Calculated properties

AuHf$_{3}$ in Pm-3n / r²SCAN / energy above hull 51 meV/atom / cohesive energy 5.92 eV/atom / states at Fermi level 0.78 per eV per atom / unenhanced Sommerfeld coefficient 7.36 mJ/(mol K²) / density 15.11 g/cm³ / formation energy with spin-orbit coupling -0.325 eV/atom
MgPt3 in Cmmm / r²SCAN / energy above hull 54 meV/atom / cohesive energy 5.26 eV/atom / states at Fermi level 0.72 per eV per atom / unenhanced Sommerfeld coefficient 6.76 mJ/(mol K²) / density 16.59 g/cm³ / formation energy with spin-orbit coupling -0.545 eV/atom [experiment: MgPt3 (Pm-3m): formation enthalpy = -178 kJ/mol (powder, 298 K, solution calorimetry in tin)]
AuTiZn$_{6}$ in P4/mmm / r²SCAN / energy above hull 27 meV/atom / cohesive energy 2.29 eV/atom / states at Fermi level 0.32 per eV per atom / unenhanced Sommerfeld coefficient 6.00 mJ/(mol K²) / density 9.01 g/cm³ / formation energy with spin-orbit coupling -0.183 eV/atom
C$_{3}$GeTi$_{4}$ MAX phase / r²SCAN / energy above hull 0.0 meV/atom / cohesive energy 6.64 eV/atom / states at Fermi level 0.30 per eV per atom / unenhanced Sommerfeld coefficient 5.76 mJ/(mol K²) / density 5.31 g/cm³